DFT results

DFT (r2SCAN) run on barite (barium sulfate), at 300 kelvin finished: wavenumber below which modes carry 50% of the heat in a polycrystal with 100 nm grains = 46 cm^-1, wavenumber below which modes carry 90% of the heat in a polycrystal with 100 nm grains = 172 cm^-1
LDA (VWN) run on 1T-vanadium(II) bromide, isolated sheet, 1L (remark: not the ground state) finished: magnetic moment per atom = 1.00 Bohr magnetons per atom
DFT (r2SCAN) run on BiAlAu6 (space group #123) finished: unscreened Drude plasma frequency ħω_p = 5.23 eV, lowest bare plasma energy over all polarisations = 4.95 eV, lowest plasmon frequency = 9.64 eV, localised surface plasmon Q factor (−ε1/ε2) for 633 nm light = 0.99, solar absorptance αs (opaque) = 27 %, visible light transmittance of a 10 nm film = 24 %
DFT (r2SCAN) run on tribarium silicate (space group #140) finished: heat capacity per unit mass at constant volume and 298 K = 0.347 J g⁻¹ K⁻¹
r2SCAN+rVV10 run on Bi2OSe2 (space group #36) finished: mean atomic volume = 24.5 Å³ per atom
hybrid DFT (HSE06) run on SnLa2CaO6 (space group #146) finished: calculated lowest direct bandgap = 5.81 eV, calculated E_gap with SO coupling = 5.54 eV, calculated smallest same-k valence-to-conduction gap with SOC = 5.80 eV
r2SCAN with spin–orbit coupling run on Bi2RuNiZr2 (space group #122) (remark: The undoped crystal's own electrons and holes change the coefficient by 10 μV/K or more up to 10¹⁸ per cm³ at 600 K and up to 10¹⁹ at 900 K, and the second set's often at heavier doping and lower temperature too. Those values, of which some even have their sign reversed, hang on the gap, and on giving electrons and holes the same relaxation time. HSE06 gives these bands a gap of 0.67 eV) finished: relaxation-time-normalized electrical conductivity of the undoped crystal parallel to the a axis at 300 K = 6.3e-05 ×10¹⁸ per Ω m s, relaxation-time-normalized electrical conductivity of the undoped crystal parallel to the a axis at 600 K = 0.035 ×10¹⁸ per Ω m s, relaxation-time-normalized electrical conductivity of the undoped crystal parallel to the a axis at 900 K = 0.41 ×10¹⁸ per Ω m s, intrinsic c-axis conductivity per unit relaxation time (σc/τ) at T = 300 K = 5.3e-05 ×10¹⁸ per Ω m s, intrinsic c-axis conductivity per unit relaxation time (σc/τ) at T = 600 K = 0.024 ×10¹⁸ per Ω m s, intrinsic c-axis conductivity per unit relaxation time (σc/τ) at T = 900 K = 0.25 ×10¹⁸ per Ω m s
PET-OMat-S (machine-learned potential) run on PdBaSb (space group #194) finished: compression modulus = 50 GPa
PET-OMAD-S+D3(BJ) (machine-learned potential) run on BiSbSTe2 (space group #8), uniaxial strain ∥ [010]: +2% finished: lowest ω_opt(Γ) (< 0 if imaginary) = 32.75 cm^-1
r2SCAN+rVV10 run on BiY2Tl3Se6 (space group #12) finished: Tl 6s electron count per atom (filled states) = 1.9, mean energy of the filled thallium 6s states measured from the valence band edge = -4.90 eV, Tl 6p electron count per atom (filled states) = 0.9, Y 4d electron count per atom (filled states) = 1.8, Bi 6s electron count per atom (filled states) = 2.0, mean energy of the filled bismuth 6s states measured from the valence band edge = -10.70 eV
r2SCAN shifted to the HSE06 gap run on PtY3Rb3O8 (space group #166) finished: direct absorption onset at α = 1 μm⁻¹ = 4.58 eV, calculated excess of the optical onset over the energy gap = 1.23 eV, direct absorption onset at α = 10 μm⁻¹ = 4.89 eV, direct optical absorption coefficient α at λ = 589 nm = 0.00 per μm, maximum theoretical PV efficiency for a 0.5-micrometer-thick absorber (direct absorption only) = 0.1 %
DD-RSH-CAM run on MgCd5S6 (space group Cm), -2.4% biaxial strain in the (010) plane finished: calculated band gap = 3.01 eV
DFT (r2SCAN) run on Al3Cu2NiSc3 (space group #189) finished: aluminum electric field gradient (Vzz) = 0.54 ×10²¹ V/m², Al quadrupolar asymmetry parameter ηQ = 0.36, magnitude of the Al quadrupole coupling constant = 1.91 MHz, highest-frequency Al NQR line = 0.561 MHz
DFT (r2SCAN) run on Ca2LaCo4Ga2 (space group C2/m) finished: Ca 3d contribution to N(EF) in states per eV per Ca atom = 0.23, La 5d contribution to N(EF) in states per eV per La atom = 0.63, La 4f contribution to N(EF) in states per eV per La atom = 0.060, Co 3d contribution to N(EF) in states per eV per Co atom = 0.46, Ga 4s contribution to N(EF) in states per eV per Ga atom = 0.023, Ga 4p contribution to N(EF) in states per eV per Ga atom = 0.49
r2SCAN+rVV10 run on C11H11Cl4N3OPd (space group #2) finished: oxygen electric field gradient (Vzz) = -16.3 ×10²¹ V/m², O quadrupolar asymmetry parameter ηQ = 0.03, magnitude of the O quadrupole coupling constant = 10.1 MHz, highest-frequency O NQR line = 3.03 MHz
r2SCAN+U run on Zn2MnSiO4(OH)2 (space group P21/c) finished: average spin moment ms per Mn site including the moments it induces = 5 Bohr magnetons
r2SCAN with spin–orbit coupling run on silver lanthanum molybdate (space group #82), electron carriers finished: Seebeck coefficient (1e+18 cm⁻³ doping, 900 K) = -739 uV/K, Seebeck coefficient (1e+19 cm⁻³ doping, 900 K) = -541 uV/K, Seebeck coefficient (1e+20 cm⁻³ doping, 900 K) = -343 uV/K, Seebeck coefficient (1e+21 cm⁻³ doping, 900 K) = -151 uV/K
r2SCAN+rVV10 shifted to the HSE06 gap run on Ba8As5H (space group #82) finished: calculated excess of the optical onset over the energy gap = 0.04 eV, direct absorption onset at α = 10 μm⁻¹ = 2.07 eV, direct optical absorption coefficient α at λ = 589 nm = 12 per μm, maximum theoretical PV efficiency for a 0.5-micrometer-thick absorber (direct absorption only) = 25.1 %
DFT (r2SCAN) run on ZrY2CaO6 (space group #146) finished: elastic tensor component C11 = 263 GPa, elastic tensor component C12 = 130 GPa, elastic tensor component C13 = 85.3 GPa, elastic tensor component C33 = 179 GPa, elastic tensor component C44 = 64.6 GPa, elastic tensor component C14 = 8.7 GPa
r2SCAN with spin–orbit coupling run on HgLiI3 (space group #36) finished: energy separation of the spin-split valence bands = 0.00 meV, spin-splitting coefficient αVB = 0.09 eV Å, SOC-induced conduction-band spin splitting = 0.00 meV, spin-splitting coefficient α for conduction electrons = 0.08 eV Å
DFT (PBEsol) run on α-tellurium dioxide (space group #92) finished: lowest ω_opt(Γ) (< 0 if imaginary) = 61.96 cm^-1, relative permittivity εr (electronic contribution, averaged over directions) = 6.026, direction-averaged n(0) = 2.455, birefringence (ne − no) = 0.167 [measured: electronic permittivity = 5.38 (alpha, tetragonal paratellurite, single crystal, along c, 300 K, FT-IR reflectance), refractive index = 2.35, size of the birefringence = 0.16 (paratellurite, single crystal, at 589 nm)]
DFT (r2SCAN) run on SnPd3Ba3 (space group #63) finished: real relative permittivity (n² − k²) at 633 nm = 0.83, imaginary part of the dielectric function at 633 nm = 11
r2SCAN+U run on HfPuBa2O6 (space group #148) finished: mean atomic volume = 15.8 Å³ per atom
DFT (r2SCAN) run on Ir3La2Sb4(101) slab (space group #62), top layer a half-occupied layer of Ir, then Sb, La, La, Ir, 2 Sb, Sb, 2 Ir, Sb, Sb, 2 Ir, Sb, 2 Sb, Ir, La, La, La, Sb, LaSb, 2 Ir and Sb finished: work function Φ = 4.08 eV